Computed values

cubic Laves phase MgZn<sub>2</sub>; r2SCAN; reflectance at a wavelength of 450 nm: 82 %; reflectance at a wavelength of 550 nm: 81 %; reflectance at a wavelength of 633 nm: 77 %; reflectance at a wavelength of 650 nm: 76 %
Li<sub>2</sub>Cu<sub>2</sub>Mg<sub>2</sub>PH<sub>4</sub>Br<sub>9</sub> (P1, triclinic); a hybrid's calculation of manganese's light (HSE06 ΔSCF on r2SCAN+U's structure, scaled to measurement); Mn²⁺ emission energy: 2.33 eV
PbSc<sub>2</sub>O<sub>4</sub> (Pnma, orthorhombic); r2SCAN; volumetric mass density: 6.70 g/cm³; formation energy with respect to competing phases: 79 meV/atom; E<sub>coh</sub> per atom: 6.19 eV atom⁻¹
C12H10CuN6O3 (P-1); HSE06; computed direct gap E<sub>g</sub>^dir: 2.94 eV
ZrFeRhAl (F-43m, cubic); r2SCAN; effective mass of electrons: 0.97 m₀
amorphous Co<sub>72</sub>Ta<sub>11</sub>Fe<sub>10</sub>B<sub>7</sub> (at.%); r2SCAN (remark: a learned potential made the glass); harmonic specific heat at 500 K: 0.350 kJ/(kg K); harmonic specific heat at 600 K: 0.354 kJ/(kg K)
Sc<sub>8</sub>RuCu<sub>2</sub> (C2/m, monoclinic); r2SCAN; ħω_p (intraband, unscreened): 1.29 eV; smallest eigenvalue of the unscreened plasma frequency tensor: 1.07 eV; energy of the lowest-lying plasmon: 12.91 eV; solar absorptance of an opaque sample: 47 %; T<sub>lum</sub> (film thickness 10 nm): 27 %; width of the photon-energy range with hyperbolic dispersion: 0.00 eV
C<sub>17</sub>H<sub>19</sub>NO<sub>3</sub> (P2<sub>1</sub>, monoclinic); r2SCAN+rVV10; atomic volume: 8.7 Å³/atom
K<sub>2</sub>CdSiSe<sub>4</sub> (I-4, tetragonal); PET-OMat-S+D3(BJ) (machine-learned potential); atomic volume: 29.1 Å³/atom
spinel Co3Se4 (Fd-3m); PBEsol+DMFT at 600 K with a fixed double counting, paramagnetic; DMFT-calculated electronic gap of the paramagnet: 0.0 eV; mass enhancement m*/m from DFT+DMFT: 1.99; γ<sub>DMFT</sub> per f.u.: 23.2 mJ/(mol K²); largest unscreened (instantaneous) local moment along one axis within DMFT: 1.73 μ_B; largest long-lived local moment along one axis in paramagnetic DMFT: 1.05 μ_B
w-BN, +2.4% uniaxial deformation along [1-100]; BLYP; atomic volume: 6.3 Å³/atom; vs experimental value: unstrained BN (F-43m): volume 5.91 Å³/atom (diffraction)
Ti<sub>5</sub>Sn<sub>3</sub> in contact with H-terminated diamond(111); r2SCAN with HSE06 band edges (remark: this method failed its lab check); Φ<sub>Bn</sub>: 4.77 eV; Φ<sub>Bp</sub>: 0.53 eV
ZnS (P3m1, trigonal); r2SCAN; frequency of the most intense IR-active phonon: 274 1/cm; intensity of the strongest IR band: 344 km/mol; sum of IR intensities: 535 km/mol; highest polar longitudinal optical phonon frequency: 343 1/cm; vs experimental value: ZnS (zincblende, F-43m): zone-centre LO phonon 351 cm⁻¹ (Raman)
orthorhombic LaMnInS3 (Pnma, orthorhombic); r2SCAN; hull distance: 68 meV/atom; E<sub>coh</sub> per atom: 4.54 eV atom⁻¹; volumetric mass density: 4.55 g/cm³
EuCuOSe (P4/nmm, tetragonal); r2SCAN; ħω_p (intraband, unscreened): 1.38 eV; smallest eigenvalue of the unscreened plasma frequency tensor: 0.81 eV; energy of the lowest-lying plasmon: 1.15 eV; spectral width of the transmission window above the plasmon: 0.65 eV; solar absorptance of an opaque sample: 78 %; T<sub>lum</sub> (film thickness 10 nm): 82 %
Y<sub>6</sub>Rh<sub>5</sub>Zn (Immm, orthorhombic); r2SCAN; ΔH<sub>f</sub>: -0.78 eV atom⁻¹
CaCr<sub>2</sub>O<sub>6</sub> (C2/m, monoclinic); r2SCAN+U; separation of the two highest valence bands in the VBM spin channel: 0.45 eV
Na<sub>2</sub>CoGeO<sub>4</sub> (Pmn2<sub>1</sub>, orthorhombic), 300 K; r2SCAN+U; lattice thermal conductivity along the a axis within a single 100 nm grain: 9.2 W/m·K; κ<sub>L</sub> along b in a single 100 nm grain: 3.8 W/m·K; grain-interior phonon thermal conductivity parallel to c at 100 nm grain size: 6.1 W/m·K
wurtzite GaAs; r2SCAN; unit-cell parameter a: 3.993 Å; cell length c: 6.586 Å; volumetric mass density: 5.281 g/cm³; mean NN distance: 2.451 Å; mean bond length at the Ga site for 4-fold coordination: 2.454 Å; vs experimental value: a = 3.989, c = 6.564 Å (powder); GaAs (F-43m): density 5.3161 g/cm³ (298 K, given as specific gravity)
K<sub>2</sub>MnSe<sub>2</sub> (Ibam, orthorhombic), temperature: 300, mass of: K, mass: 87.6; Boltzmann equation in r2SCAN+rVV10, with K's mass set to 87.6 (remark: without scattering by spins); average lattice thermal conductivity at room temperature (BTE, r2SCAN) with the atomic mass of one element changed: 1.17 W/m·K; lattice thermal conductivity along the most conductive direction at room temperature (BTE, r2SCAN, atomic mass of one element changed): 1.74 W/m·K; r2SCAN BTE phonon thermal conductivity κ<sub>ph</sub> in the direction of poorest heat conduction at room temperature, with one element assigned a different mass: 0.75 W/m·K; lattice thermal conductivity anisotropy κ<sub>max</sub>/κ<sub>min</sub> at room temperature with one element's mass changed (BTE, r2SCAN): 2.32; orientationally averaged lattice thermal conductivity κ<sub>l</sub> at room temperature with monoisotopic elements and mass substitution on one species (Peierls–Boltzmann equation, r2SCAN): 1.17 W/m·K; BTE-calculated LTC along the a axis at room temperature using r2SCAN with one element assigned a different mass: 1.02 W/m·K
Rh<sub>4</sub>SiAs<sub>3</sub> (Pm, monoclinic); r2SCAN; K<sub>0</sub>: 181 GPa
Ba<sub>2</sub>CoPdN (P4/mmm, tetragonal); r2SCAN; reflectance at a wavelength of 450 nm: 46 %; reflectance at a wavelength of 550 nm: 45 %; reflectance at a wavelength of 633 nm: 47 %; reflectance at a wavelength of 650 nm: 47 %
Ge2O3, neutral Ge vacancy (3-fold site) in a sheet, 30-atom cell, Ge-rich; LAK (remark: doubtful: it includes the strain energy of another functional's geometry); formation energy E<sub>f</sub>: 4.19 eV
orthorhombic MnFeP (Pnma); r2SCAN; K<sub>0</sub>: 188 GPa